r2SCAN meta-GGA predicts that Ti4AlGe6Si (I-4m2, #119) has a Ti 3d partial density of states at the Fermi level per eV per Ti atom of 0.50, an Al 3p partial density of states at the Fermi level per eV per Al atom of 0.059, a Ge 4s partial density of states at the Fermi level per eV per Ge atom of 0.004, a Ge 4p partial density of states at the Fermi level per eV per Ge atom of 0.066 and a Si 3p partial density of states at the Fermi level per eV per Si atom of 0.094. HSE06+D3(BJ) gives a Bi-on-Te substitution (BiTe) (site 1 of 3) in α-diarsenic tritelluride (Bi doping level: 5.56%) a theoretical HOMO-LUMO energy gap ΔEHL of 0.000 eV. HSE06 hybrid DFT gives a vacancy on the O sublattice (VO) in tetragonal arsenic anhydride (site 8b, x/a = 0.16, y/b = 0.26, z/c = 0.77) (remark: further charges may be stable) a (0/2+) transition level above the valence band of 2.00 eV and a (0/2+) transition level below the conduction band of 1.68 eV. r2SCAN with HSE06 band edges predicts that a vacancy on the Sc sublattice (VSc) in SrCuScS3 (Cmcm, #63) (under the most favorable growth conditions for the defect) has a formation energy for EF in the middle of the band gap of 0.98 eV. vdW-DF-C09 predicts that Hf2Ti2IrCu (P4/mmm, #123) has a density of states N(E) averaged over approximately EF ± 0.2 eV of 0.481 states/eV per atom. GGA-PBEsol gives anti-Ruddlesden–Popper Ca4As2O (I4/mmm) (+0.75% biaxial strain in the (100) plane) a V/N of 22.5 Å³/atom. r2SCAN meta-GGA predicts that BaSc2O(BO3)2 (R32, #155) has a max. EO coefficient rij of 2.73 pm/V, a max. electro-optic FOM (n³r) of 11.7 pm/V and a largest n³r divided by the dielectric constant along the field of 1.79 pm/V. r2SCAN meta-GGA gives Y3InN (P63/mmc, #194) an interband contribution to ε2 at 3 eV of 9.2 and an interband contribution to ε2 at 5 eV of 6.7. WC gives NaIF (I4/mmm, #139) a V/N of 23.1 Å³/atom. r2SCAN+U predicts that ilmenite-type MnVO3 (P-1, #2) (300 K) has a phonon thermal conductivity along the a axis of 8.8 W/m·K, a lattice thermal conductivity κl in the b direction of 8.5 W/m·K and a c-axis lattice thermal conductivity of 7.6 W/m·K. r2SCAN+rVV10 gives UTeSe (Pnma, #62) a mean atoms-in-molecules (AIM) basin volume for U of 20.8 Å³, a mean atoms-in-molecules (AIM) basin volume for Te of 32.9 Å³ and a mean atoms-in-molecules (AIM) basin volume for Se of 25.1 Å³. r2SCAN meta-GGA gives La2AuGe3 (Imm2, #44) an interband contribution to ε2 at 0.5 eV of 32, an interband contribution to ε2 at 0.75 eV of 29, an interband contribution to ε2 at 1 eV of 25, an interband contribution to ε2 at 1.25 eV of 24, an interband contribution to ε2 at 1.5 eV of 21 and an interband contribution to ε2 at 2 eV of 17. r2SCAN meta-GGA gives K2HgO2 (I4/mmm) (at 300 K) a cubic anharmonicity of the forces at classical thermal amplitudes as a percentage of the harmonic term of 23, a 4ph percentage of the scattering rate of heat-carrying modes of 14 and a percentage contribution of tunneling to thermal conductivity of 4. r2SCAN meta-GGA gives a neutral vacancy on the Mg sublattice (VMg) in MgHgS2 (P3m1, #156) (under magnesium-rich conditions) a ΔM_net of 0.0 μ_B. r2SCAN meta-GGA gives the (10-1) Na2PtCuSn2 surface (P21/m, #11) a CO2 adsorption energy ΔE_ads in the molecular state from r2SCAN of -0.64 eV. r2SCAN meta-GGA predicts that YRu3B2 (P6/mmm) has a formation energy from the elements of -0.51 eV/atom. GGA-PBEsol gives MoPt2 (Immm) (+2% biaxial strain in the (010) plane, other dimensions held) a density of states N(E) averaged over approximately EF ± 0.2 eV of 0.627 states/eV per atom, an average vF of 5.148 10⁵ m/s, a total energy per atom referenced to zero strain of 23.48 meV/atom and an average in-plane normal stress (+ tensile, − compressive) of 11.93 GPa. r2SCAN meta-GGA predicts that GaIrS (Pmn21, #31) has a hull distance of 64 meV/atom, a cohesive energy (E_coh) of 4.81 eV/atom, a ρ of 9.99 g/cm^3 and a formation energy E_f calculated with spin–orbit coupling (SOC) of -0.497 eV/atom. r2SCAN+rVV10 with HSE06 band edges predicts that a film of cubic BeS(110) on cubic SiGe(110) has a VBM of the film relative to the substrate of -2.23 eV and a CBM of the film relative to the substrate of 0.84 eV. r2SCAN meta-GGA predicts that SrZn2Al2 (I4/mmm, #139) has a formation energy from the elements of -0.33 eV/atom. GGA-PBEsol predicts that TaWRu2Co4 (P4mm, #99) has a theoretical band gap Eg of 0.00 eV. r2SCAN meta-GGA gives anatase TiO2 (I41/amd) (+1.5% uniaxial strain along [100], other dimensions held) (remark: without LO-TO splitting) a highest optical phonon frequency at Γ of 619 1/cm. When unstrained TiO2 (anatase, I41/amd) is measured, the highest zone-centre phonon is 639 cm⁻¹ (powder, Raman). r2SCAN meta-GGA gives V2B (Fddd, #70) a V/N of 10.4 Å³/atom. CHGNet 0.3.0 (machine-learned potential) predicts that AlB3P4 (Cm, #8) (under biaxial strain of +1.6% in the (010) plane, other dimensions fixed) has a total energy per atom referenced to zero strain of 6.524 meV/atom and an average in-plane normal stress (+ tensile, − compressive) of 4.886 GPa.